Simulation summary

AlB2-type zirconium boride [#191] (+1.6% uniaxial deformation along [112̄0]) was studied in DFT-PBEsol, where its lattice constant c equals 3.493 Å, its density equals 6.131 g/cm³, its mean distance to the nearest neighbour equals 2.053 Å, its shortest distance from B to its first shell of neighbours equals 1.817 Å, its longest distance from B to its first shell of neighbours equals 1.844 Å and its mean transverse strain equals -0.238 %. Experimentally, unstrained ZrB2 (P6/mmm) has a = 3.169, c = 3.53 Å and a density of 6.11 g/cm³ (theoretical (fully dense)).
infinite-layer CuCaO₂ ((100) in-plane biaxial strain of +2%) was studied in DFT-PBEsol, where its lattice constant c equals 3.211 Å, its density equals 4.773 g/cm³, its mean distance to the nearest neighbour equals 2.049 Å, its shortest distance from O to its first shell of neighbours equals 1.887 Å, its longest distance from O to its first shell of neighbours equals 1.947 Å and its strain normal to the (100) plane equals -1.148 %. As measured, unstrained CuCaO2 (P4/mmm) has a = 3.853, c = 3.177 Å (powder).
Within DFT-PBEsol, Al3PAs2 [P3m1] (-1% biaxial strain in the (10-10) plane) is found to have a lattice constant c of 9.628 Å, a density of 3.318 g/cm³, a mean distance to the nearest neighbour of 2.402 Å, a shortest distance from Al to its first shell of neighbours of 2.360 Å, a longest distance from Al to its first shell of neighbours of 2.444 Å and a strain normal to the (10-10) plane of 0.710 %.
Within DFT-PBEsol, α-LiAlO2 [R-3m] (+0.8% biaxial strain in the (11-20) plane) is found to have a lattice constant c of 14.31 Å, a density of 3.347 g/cm³, a mean distance to the nearest neighbour of 1.967 Å, a shortest distance from O to its first shell of neighbours of 1.918 Å, a longest distance from O to its first shell of neighbours of 2.124 Å and a strain normal to the (11-20) plane of -0.223 %. Measurements on unstrained LiAlO2 (R-3m) find a = 2.799, c = 14.18 Å. Measurements on unstrained LiAlO2 (α, R-3m) find a density of 3.4 g/cm³ (theoretical density).
2H-SiC [P63mc] (+0.5% biaxial strain in the (10-10) plane) was studied in DFT-PBEsol, where its lattice constant c equals 5.073 Å, its density equals 3.193 g/cm³, its mean distance to the nearest neighbour equals 1.885 Å, its shortest distance from Si to its first shell of neighbours equals 1.885 Å, its longest distance from Si to its first shell of neighbours equals 1.905 Å and its strain normal to the (10-10) plane equals -0.161 %. When unstrained SiC (2H (wurtzite), P63mc) is measured, a = 3.08, c = 5.05 Å. When unstrained SiC (2H wurtzite, P63mc) is measured, the density is 3.2 g/cm³ (single crystal, X-ray density, X-ray diffraction).
Within DFT-PBE, tetragonal SnNi₂Hf₂ [#127] (+0.75% uniaxial deformation along [100]) is found to have a lattice constant c of 3.386 Å, a density of 11.56 g/cm³, a mean distance to the nearest neighbour of 2.638 Å, a shortest distance from Ni to its first shell of neighbours of 2.521 Å, a longest distance from Ni to its first shell of neighbours of 2.815 Å and a mean transverse strain of -0.255 %.
Within DFT-PBEsol, KZnAs [P63/mmc] (remark: doubtful) is found to have a lattice constant c of 10.16 Å. Experiment gives it a = 4.23, c = 10.234 Å (diffraction).
Within DFT-PBEsol, w-BN [P63mc] (+1% biaxial strain in the (10-10) plane) is found to have a lattice constant c of 4.247 Å, a density of 3.439 g/cm³, a mean distance to the nearest neighbour of 1.561 Å, a shortest distance from B to its first shell of neighbours of 1.561 Å, a longest distance from B to its first shell of neighbours of 1.591 Å and a strain normal to the (10-10) plane of -0.209 %. As measured, unstrained BN (wurtzite (B4), P63mc) has a = 2.55, c = 4.215 Å (X-ray powder diffraction). As measured, unstrained BN (wurtzite, P63mc) has a density of 3.48 g/cm³ (300 K).
tetragonal AlB₂N₃ [#119] ((100) in-plane biaxial strain of +1%) was studied in DFT-PBEsol, where its lattice constant c equals 12.04 Å, its density equals 3.388 g/cm³, its mean distance to the nearest neighbour equals 1.652 Å, its shortest distance from B to its first shell of neighbours equals 1.609 Å, its longest distance from B to its first shell of neighbours equals 1.633 Å and its strain normal to the (100) plane equals -0.300 %.
P substituting for Te in trigonal Te [P3121] (11.1% P) was studied in PBE+D3(BJ), where its lattice constant c equals 5.719 Å, its mean distance from the doped site to its 2 nearest neighbours equals 2.608 Å and its change in volume per atom equals -6.686 %.
AlB2-type yttrium diboride ((101̄0) in-plane biaxial strain of -1.5%) was studied in DFT-PBEsol, where its lattice constant c equals 3.764 Å, its density equals 5.301 g/cm³, its mean distance to the nearest neighbour equals 2.129 Å, its shortest distance from B to its first shell of neighbours equals 1.866 Å, its longest distance from B to its first shell of neighbours equals 1.914 Å and its strain normal to the (10-10) plane equals 0.570 %. Experimentally, unstrained YB2 (AlB2 type, P6/mmm) has c = 3.838 Å and a density of 5.05 g/cm³ (calculated from the unit cell).
trigonal AlInN₂ [#156] ((101̄0) in-plane biaxial strain of -2.4%) was studied in DFT-PBEsol, where its lattice constant c equals 5.323 Å, its density equals 5.619 g/cm³, its mean distance to the nearest neighbour equals 1.932 Å, its shortest distance from N to its first shell of neighbours equals 1.846 Å, its longest distance from N to its first shell of neighbours equals 2.147 Å and its strain normal to the (10-10) plane equals 1.983 %.
graphite (carbon) [#194] (-3% uniaxial deformation along [112̄0]) was studied in rev-vdW-DF2, where its lattice constant c equals 6.585 Å, its density equals 2.353 g/cm³, its mean distance to the nearest neighbour equals 1.399 Å, its shortest distance from C to its first shell of neighbours equals 1.399 Å, its longest distance from C to its first shell of neighbours equals 1.425 Å and its mean transverse strain equals 0.188 %. Measurements on unstrained C (graphite, P63/mmc) find a = 2.46, c = 6.74 Å. Measurements on unstrained C (hexagonal diamond, P63/mmc) find a density of 3.51 g/cm³ (theoretical density).
rutile VO2 [P42/mnm] (+0.8% biaxial strain in the (100) plane) was studied in DFT-PBEsol, where its lattice constant c equals 2.829 Å, its density equals 4.734 g/cm³, its mean distance to the nearest neighbour equals 1.912 Å, its shortest distance from O to its first shell of neighbours equals 1.912 Å, its longest distance from O to its first shell of neighbours equals 1.921 Å and its strain normal to the (100) plane equals -1.001 %. When unstrained VO2 (C4 (rutile type), P42/mnm) is measured, the density is 4.65 g/cm³. When unstrained VO2 (tetragonal VO2(R), P42/mnm) is measured, a = 4.554, c = 2.856 Å (above the 68 C transition).
Within DFT-PBEsol, NaLiCr2F8 [Immm] (remark: doubtful) is found to have a lattice constant c of 7.147 Å.